CoLa₂Si₃ in #69 by r2SCAN -> volume 21.3 Å³/atom
TaY₃N₄ in #65 by r2SCAN -> volume 13.2 Å³/atom
BaY2Rh9 in R-3m by r2SCAN -> volume 17.7 Å³/atom
NbTaSiTe₄ in #14 by r²SCAN+rVV10 -> volume 25.8 Å³/atom
Hf3S5Te in P3m1 by rev-vdW-DF2 -> volume 23.2 Å³/atom
AuTi₆As₂ in #189 by r2SCAN -> volume 16.6 Å³/atom
GaNiFrF₆ in #74 by r²SCAN+U -> volume 15.2 Å³/atom
C-type VP3O9 in Cc by r²SCAN+U -> volume 12.3 Å³/atom [experiment: volume = 12.14 Å³/atom (diffraction)]
AlNaAsH in #186, at 3 GPa by HSE06 -> volume 17.4 Å³/atom
CuYSi in #109 by r2SCAN -> volume 18.8 Å³/atom [experiment: CuYSi (P63/mmc): volume = 18.49 Å³/atom (diffraction)]
GaFeRbF₆ in #149 by PBEsol -> volume 16.6 Å³/atom
Zr₃Mg₅ in #139, -4.5% biaxial strain in the (001) plane by EAM (force field) -> volume 20.5 Å³/atom
willemite (Zn₂SiO₄), no spin by r²SCAN+U -> volume 12.4 Å³/atom [experiment: Zn2SiO4 (R-3): volume = 12.42 Å³/atom (diffraction)]
Mg2Sc3N4 in R-3m by r2SCAN -> volume 12.7 Å³/atom
HgS in #156 by HSE06 -> volume 26.0 Å³/atom [experiment: HgS (F-43m): volume = 25.05 Å³/atom (diffraction)]
Zn₄Au₃Pd in #123 by WC -> volume 14.7 Å³/atom
Ti4ZnSn in Pmmn by r2SCAN -> volume 17.3 Å³/atom
Pd₃Sc₂Mg in #123 by r2SCAN -> volume 17.2 Å³/atom
YHfPd2 in P4/mmm by r2SCAN -> volume 19.9 Å³/atom
TaLi₃SSe₃ in #160 by r2SCAN -> volume 30.0 Å³/atom
MgAgLaSe₃ in #7 by r²SCAN+rVV10 -> volume 25.0 Å³/atom
Zr₃Sr₂O₈ in #12, at 4 GPa by HSE06 -> volume 14.8 Å³/atom
Pu₂H₃Se in #194 by r2SCAN -> volume 15.0 Å³/atom
ZrW₂S₅Te in #8 by PET-MAD-S 1.6+D3(BJ) (machine-learned potential) -> volume 20.9 Å³/atom